Calculated properties

crystal	symmetry	system	functional	average volume per atom [Å³/atom]	lab value
Ta₄Ni₄B₃	#187	-	DFT (r2SCAN)	11.9	-
La₄O₅Te	#119	-	DFT (r2SCAN)	20.5	-
Y₄RuNi₃	#123	-	r²SCAN-L	19.3	-
Ru₃Ge	#4	-	DFT (r2SCAN)	13.9	-
ordered In₂Se₂.₅S₀.₅	#8	under uniaxial strain of +1.2% in the [010] direction	DFT-LDA	24.0	-
PbSc₂Te₄	#12	-	DFT (r2SCAN)	33.0	-
CsTlNiF₆	#74	-	r²SCAN+U	17.6	-
CaGa4S7	Pmn21	-	DFT (r2SCAN)	23.9	-
ordered CdSe₀.₈₇₅S₀.₁₂₅	#216	-	r²SCAN+rVV10	27.9	-
TaCoAl₂	#123	-	DFT (r2SCAN)	13.9	-
MgO	-	-	MS2	9.3	volume 9.33 Å³/atom (298 K, diffraction)
alpha-Mg₂C₃	-	+2% isotropic strain within the (001) plane	DFT (PBEsol)	12.8	-